First-principles data

Calculations on trigonal CsRbZn2As2 (#164) with r2SCAN+rVV10 yield a per-atom electron population of the occupied Cs(5p) states of 6.0, a Cs 5p-band center vs. VBM (occupied states) of -9.64 eV, a per-atom electron population of the occupied Rb(4p) states of 6.0, a Rb 4p-band center vs. VBM (occupied states) of -11.93 eV, a per-atom electron population of the occupied Zn(3d) states of 10 and a Zn 3d-band center vs. VBM (occupied states) of -7.09 eV.
With r2SCAN + SOC, we obtain for electron transport in monoclinic C10H8AgN3O2 (#13) (remark: The undoped crystal's own electrons and holes change the coefficient by 10 μV/K or more up to 10¹⁹ per cm³ at 900 K, and the second set's often at heavier doping and lower temperature too. Those values hang on the gap, and on giving electrons and holes the same relaxation time. r2SCAN usually makes a gap too narrow. HSE06 gives these bands a gap of 2.16 eV) a maximum PF/τ at 300 K of 8.0 ×10¹⁰ W/(m K² s) and a maximum PF/τ at 600 K of 14 ×10¹⁰ W/(m K² s).
Calculations on a neutral Se vacancy (V_Se) in rhombohedral CsCrSe2 (#166) (52-atom simulation cell, with respect to the elemental phases) with r2SCAN+rVV10 (remark: doubtful: it includes the strain energy of another functional's geometry) yield a defect formation enthalpy ΔHf of 3.12 eV.
Calculations on Sb substituting for Se (Sb_Se) in monoclinic Hg2P2Se6 (#15) (8f position, fractional coordinates 0.13, 0.2, 0.61, synthesis conditions most favouring the defect) with r2SCAN+rVV10 with HSE06 band edges (remark: further charges may be stable) yield a defect formation energy ΔHD,q (q = +3, EF = EV) of -0.36 eV, a defect formation energy ΔHD,q (q = +2, EF = EV) of 0.47 eV, a defect formation energy ΔHD,q (q = +1, EF = EV) of 0.56 eV and a defect formation energy ΔHD,q (q = -1, EF = EV) of 2.25 eV.
With r2SCAN+D3(BJ), we obtain for triclinic C12H12Br4CuN2 (#2) (biaxially strained by +0.8% in the (100) plane) (remark: doubtful: a missing or small moment may come from starting with too little spin, or none) a density of states N(E) averaged over approximately EF ± 0.4 eV of 0.086 states/eV per atom.
Calculations on Cs2La2CeS6 (C2/m) with r2SCAN+rVV10 yield a theoretical Eg (direct) of 1.47 eV.
With DFT (r2SCAN), we obtain for orthorhombic Y2AuSn (#38) an Im ε_inter at ħω = 0.5 eV of 29, an Im ε_inter at ħω = 0.75 eV of 23, an Im ε_inter at ħω = 1 eV of 21, an Im ε_inter at ħω = 1.25 eV of 14, an Im ε_inter at ħω = 1.5 eV of 25 and an Im ε_inter at ħω = 2 eV of 18.
With DFT (r2SCAN), we obtain for LaTaIr (P4/nmm) a DOS at the Fermi level of 0.71 per eV per atom.
Calculations on a neutral Bi interstitial in Cu6BiO8 (Fm-3m) (30-atom cell) with DFT (r2SCAN) yield a largest displacement of a host atom of 0.048 Å.
With r2SCAN+rVV10, we obtain for monoclinic PdCrSe3 (#11) a density of 6.68 g/cm3, an E_compound − E_competing phases of 66 meV atom⁻¹, a cohesive energy per atom of 3.78 eV per atom and a density of states at the Fermi level of 0.39 per eV per atom.
Calculations on alpha-MgPd3 (I4/mmm) with DFT (r2SCAN) yield an ωp of 4.02 eV, a r.m.s. Fermi speed of 3.02 ×10⁵ m/s, an electrical resistivity times electron MFP of 12.8 ×10⁻¹⁶ Ω m², a smallest principal plasma frequency of 2.98 eV, a largest principal plasma frequency of 4.45 eV and a resistivity × MFP along the best axis of 11.0 ×10⁻¹⁶ Ω m².
Calculations on orthorhombic MgAlCrS4 (#74) with DFT (r2SCAN) yield an average second-order on-site IFC of Mg atoms of 119 N/m, an average second-order on-site IFC of Al atoms of 137 N/m, an average second-order on-site IFC of Cr atoms of 194 N/m and an average second-order on-site IFC of S atoms of 150 N/m.
With r2SCAN+rVV10, we obtain for melt-quenched amorphous hafnium titanium zirconium oxide (Ti/(Hf+Ti+Zr) = 0.26, Zr/(Hf+Ti+Zr) = 0.14) (remark: a learned potential made the glass) a density of 7.366 g/cm3, a Young modulus of 137.214 GPa, a mean cationic coordination number ⟨CN⟩ of 6.120, an average bond distance of 2.062 Å and a ΔE_form of -3.601 eV per atom.
Calculations on ZrRuGa5 (P4/mmm) with DFT (r2SCAN) yield a B0 of 120 GPa.
Calculations on trigonal Li2CeP2 (#164) with DFT (r2SCAN) yield a cell volume per atom of 19.9 Å3/atom.
Calculations on orthorhombic Y6AlS4 (#63) with DFT (r2SCAN) yield a lightness in the CIE L*a*b* color space of 76, an a* value of 0.00, a yellowness (b*) of 16 and a chroma in the CIE L*a*b* colour space of 16.
Calculations on the 119Sn Mössbauer effect in monoclinic Y2RhSn (#11) with DFT (r2SCAN) yield a Sn isomer shift δ (vs. CaSnO3 or SnO2) of 1.87 mm/s, a quadrupole splitting ΔEQ of Sn of -1.27 mm/s, a Vzz(Sn) of 15.2 ×10²¹ V/m² and an EFG asymmetry parameter η at the Sn site of 0.16.
Calculations on monoclinic In3BNAs3 (#8) with MS0 (remark: doubtful: it includes the strain energy of another functional's geometry) yield an E_form of 0.10 eV per atom.
With r2SCAN + SOC, we obtain for electron transport in monoclinic ordered Hf0.5Ti0.5Se2 (#10) (remark: The undoped crystal's own electrons and holes change the coefficient by 10 μV/K or more up to 10²⁰ per cm³ at 300 K, up to 10²⁰ at 600 K and up to 10²¹ at 900 K, and the second set's often at heavier doping and lower temperature too. Those values, of which some even have their sign reversed, hang on the overlap, and on giving electrons and holes the same relaxation time. r2SCAN can close a real gap. HSE06 gives these bands a gap of 0.27 eV) a maximum PF/τ at 300 K with a Seebeck coefficient of at least 100 μV/K in magnitude of 21 ×10¹⁰ W/(m K² s).
Calculations on a Sn vacancy (V_Sn) in stannite Cu2HgSnTe4 (Δμ at the growth limit of lowest defect ΔHf) with r2SCAN+rVV10 with HSE06 band edges (remark: further charges may be stable) yield a defect formation energy ΔHD,q (q = +2, EF = EV) of 1.84 eV, a defect formation energy ΔHD,q (q = +1, EF = EV) of 2.13 eV, a defect formation energy ΔHD,q (q = 0, EF = EV) of 2.15 eV, a defect formation energy ΔHD,q (q = -1, EF = EV) of 2.70 eV, a defect formation energy ΔHD,q (q = -2, EF = EV) of 2.95 eV and a defect formation energy ΔHD,q (q = -3, EF = EV) of 3.45 eV.
With DFT (r2SCAN), we obtain for tetragonal MnPt2 (#141) a shortest Mn–Pt bond length of 2.71 Å and a minimum Pt–Pt interatomic distance of 2.72 Å.
Calculations on triclinic C10H7Br2NO3S (#2) with r2SCAN+D3(BJ) yield a cell volume per atom of 12.4 Å3/atom. In experiments on it, the volume is 13.14 Å³/atom (293 K, diffraction).
With DFT (r2SCAN), we obtain for tetragonal Co4Rh (#87) a magnetic moment per atom of 1.78 Bohr magnetons per atom.
With DFT (r2SCAN), we obtain for rhombohedral Ca3GeN3 (#148) an energy above the convex hull of 0.0 meV atom⁻¹, a cohesive energy per atom of 4.49 eV per atom and a density of 3.45 g/cm3.
With DFT (r2SCAN), we obtain for the (10-10) surface of Nb2AlC MAX phase (P63/mmc) (ending in half a plane of C over Nb2Al) a work function Φ of 4.55 eV.
With DFT (r2SCAN), we obtain for a (13-1) slab of monoclinic Ni2PtSi6 (#15) (non-spin-polarized) a work function Φ of 4.59 eV.
Calculations on cubic Cs2AgAmI6 (#225) with r2SCAN+rVV10 yield a DOS(EF) (with SOC) of 0.33 per eV per atom.
With r2SCAN with the coupling to phonons, we obtain for SrCu2Be (R-3m) a r2SCAN Sommerfeld coefficient of 6.52 mJ/(mol K²).
Calculations on the (100) surface of ZnO (I4/m) (8.2 Å film) with WC yield a conduction band minimum below the vacuum level of 4.20 eV. As measured, ZnO (P63mc) has a surface electron affinity of 4.2 eV (approximate).
Calculations on hexagonal PtHf2S5 (#194) with r2SCAN+rVV10 yield an E_form of -1.24 eV per atom.
With DFT (r2SCAN), we obtain for olivine-type Mg2SiS4 (Pnma) (at 300 K) a cutoff frequency for 50% of the phonon heat transport of 68 cm^-1 and a cutoff frequency for 90% of the phonon heat transport of 164 cm^-1.
With r2SCAN+U, we obtain for triclinic ZnCrP2O7 (#2) an energy above the convex hull of 40 meV atom⁻¹ and a density of 3.77 g/cm3.